formula  symmetry  theory  remark  result  lab value
H$_7$Na$_3$Si  C2/m, #12  DFT (r2SCAN)  -  energy above hull (E$_{hull}$) 17 meV/atom; atomisation energy per atom 2.35 eV/atom; volumetric mass density 1.44 g/cm3  -
Cl$_6$HgRb$_4$  R$\bar{3}$c, #167  r2SCAN+rVV10  -  energy above hull (E$_{hull}$) 0.0 meV/atom; atomisation energy per atom 3.01 eV/atom; volumetric mass density 3.67 g/cm3; formation energy with SOC -1.924 eV/atom  -
AgC$_4$NH$_3$I  P$\bar{1}$, #2  r2SCAN+rVV10  -  energy above hull (E$_{hull}$) 202 meV/atom; atomisation energy per atom 4.76 eV/atom; volumetric mass density 3.53 g/cm3; formation energy with SOC -0.034 eV/atom  -
NaCmTe$_2$  R$\bar{3}$m, #166  r2SCAN+rVV10  -  energy above hull (E$_{hull}$) 0.0 meV/atom; atomisation energy per atom 4.05 eV/atom; volumetric mass density 6.79 g/cm3; total magnetic moment 0.00 μB per formula unit; formation energy with SOC -1.461 eV/atom  -
Ac$_2$O$_6$Pu  Pnnm, #58  r2SCAN+U  -  energy above hull (E$_{hull}$) 81 meV/atom; volumetric mass density 7.31 g/cm3  -
Zr3Pd4Sb4  I-42m  DFT (r2SCAN)  -  energy above hull (E$_{hull}$) 0.0 meV/atom; atomisation energy per atom 4.80 eV/atom; volumetric mass density 7.81 g/cm3; formation energy with SOC -0.828 eV/atom  -
OsOF5  Pnma  r2SCAN+rVV10  -  energy above hull (E$_{hull}$) 0.0 meV/atom; atomisation energy per atom 4.05 eV/atom; volumetric mass density 5.47 g/cm3; formation energy with SOC -1.778 eV/atom  -
orthorhombic GdMn$_2$O$_5$  -  r2SCAN+U  -  energy above hull (E$_{hull}$) 0.0 meV/atom; volumetric mass density 6.43 g/cm3  density = 6.46 g/cm³ (X-ray)
Na3Cd2NpS6  C2/m  DFT (r2SCAN)  -  energy above hull (E$_{hull}$) 47 meV/atom; atomisation energy per atom 3.55 eV/atom; volumetric mass density 4.64 g/cm3; formation energy with SOC -1.270 eV/atom  -
F$_6$InLiSi  P312, #149  DFT (r2SCAN)  -  energy above hull (E$_{hull}$) 23 meV/atom; atomisation energy per atom 4.59 eV/atom; volumetric mass density 3.39 g/cm3  -
H$_{10}$K$_4$Mg$_3$  I4/mmm, #139  DFT (r2SCAN)  -  energy above hull (E$_{hull}$) 0.0 meV/atom; atomisation energy per atom 2.23 eV/atom; volumetric mass density 1.69 g/cm3  -
Al2VO(BO3)2  R32  r2SCAN+U  -  energy above hull (E$_{hull}$) 89 meV/atom; volumetric mass density 2.74 g/cm3  -
AuFr$_5$H$_4$  Immm, #71  r2SCAN+rVV10  -  energy above hull (E$_{hull}$) 40 meV/atom; volumetric mass density 6.03 g/cm3; formation energy with SOC -0.193 eV/atom  -
Br$_2$H$_2$U  C2/m, #12  r2SCAN+rVV10  -  energy above hull (E$_{hull}$) 43 meV/atom; atomisation energy per atom 3.78 eV/atom; volumetric mass density 7.40 g/cm3; formation energy with SOC -1.052 eV/atom  -
Na2BiInCl6  R3  r2SCAN+rVV10  -  energy above hull (E$_{hull}$) 75 meV/atom; atomisation energy per atom 3.07 eV/atom; volumetric mass density 3.44 g/cm3; formation energy with SOC -1.490 eV/atom  -
C$_6$H$_8$O$_2$  C2/m, #12  r2SCAN+rVV10  -  energy above hull (E$_{hull}$) 266 meV/atom; atomisation energy per atom 4.63 eV/atom; volumetric mass density 1.51 g/cm3  -
Ba$_2$CuO$_6$W  C2, #5  r2SCAN+U  -  energy above hull (E$_{hull}$) 28 meV/atom; volumetric mass density 7.34 g/cm3  -
F$_7$K$_2$Pb$_2$Rb  C2/m, #12  DFT (r2SCAN)  -  energy above hull (E$_{hull}$) 67 meV/atom; atomisation energy per atom 3.87 eV/atom; volumetric mass density 4.68 g/cm3; formation energy with SOC -2.622 eV/atom  -
tetragonal TbEr(PO4)2  I-4m2  DFT (r2SCAN)  4f levels left out  energy above hull (E$_{hull}$) 2 meV/atom; volumetric mass density 6.03 g/cm3  -
beta-nickel oxalate  -  r2SCAN+U  -  energy above hull (E$_{hull}$) 88 meV/atom; volumetric mass density 3.54 g/cm3  -
GdLiSSe  R3m, #160  DFT (r2SCAN)  -  energy above hull (E$_{hull}$) 4 meV/atom; atomisation energy per atom 4.76 eV/atom; volumetric mass density 5.12 g/cm3  -
Ba$_3$S$_2$Se  P$\bar{3}$m1, #164  r2SCAN+rVV10  -  energy above hull (E$_{hull}$) 4 meV/atom; atomisation energy per atom 5.02 eV/atom; volumetric mass density 4.55 g/cm3  -
Br$_{15}$CoPa$_6$  Im$\bar{3}$m, #229  r2SCAN+U+rVV10  -  energy above hull (E$_{hull}$) 112 meV/atom; volumetric mass density 6.07 g/cm3; formation energy with SOC -1.373 eV/atom  -
CePdAl  P-62m  DFT (r2SCAN)  One structure of this formula that might lie lower, CePdAl (from the Materials Project, space group Pmmn, with 42 atoms in its primitive cell), went uncalculated, so the energy above the hull may be too low  energy above hull (E$_{hull}$) 0.0 meV/atom  -
AgS$_2$Sc  R3m, #160  DFT (r2SCAN)  -  energy above hull (E$_{hull}$) 0.0 meV/atom; atomisation energy per atom 4.63 eV/atom; volumetric mass density 4.32 g/cm3  -
Ag3CrF6  R-3c  r2SCAN+U  -  energy above hull (E$_{hull}$) 26 meV/atom; volumetric mass density 5.60 g/cm3  -
Ag$_2$O$_8$Sr$_5$  I4/mmm, #139  DFT (r2SCAN)  -  energy above hull (E$_{hull}$) 0.0 meV/atom; atomisation energy per atom 4.62 eV/atom; volumetric mass density 5.78 g/cm3  -
AsCs$_2$LiO$_4$  Cmc2$_1$, #36  DFT (r2SCAN)  -  energy above hull (E$_{hull}$) 0.0 meV/atom; atomisation energy per atom 4.09 eV/atom; volumetric mass density 4.55 g/cm3  -
CsRb(IO3)2  Pm  DFT (r2SCAN)  -  energy above hull (E$_{hull}$) 3 meV/atom; atomisation energy per atom 3.11 eV/atom; volumetric mass density 4.79 g/cm3; formation energy with SOC -0.997 eV/atom  -
RbBiBe2Cl8  R-3  r2SCAN+rVV10  -  energy above hull (E$_{hull}$) 25 meV/atom; atomisation energy per atom 3.46 eV/atom; volumetric mass density 3.36 g/cm3; formation energy with SOC -1.617 eV/atom  -
Ag$_2$In$_2$S$_5$Zn  Cm, #8  DFT (r2SCAN)  -  energy above hull (E$_{hull}$) 21 meV/atom; atomisation energy per atom 3.31 eV/atom; volumetric mass density 4.75 g/cm3  -
Gd$_2$GeO$_5$  C2/c, #15  DFT (r2SCAN)  -  energy above hull (E$_{hull}$) 0.0 meV/atom; atomisation energy per atom 6.36 eV/atom; volumetric mass density 6.63 g/cm3  Gd2GeO5 (P21/c): density = 7.07 g/cm³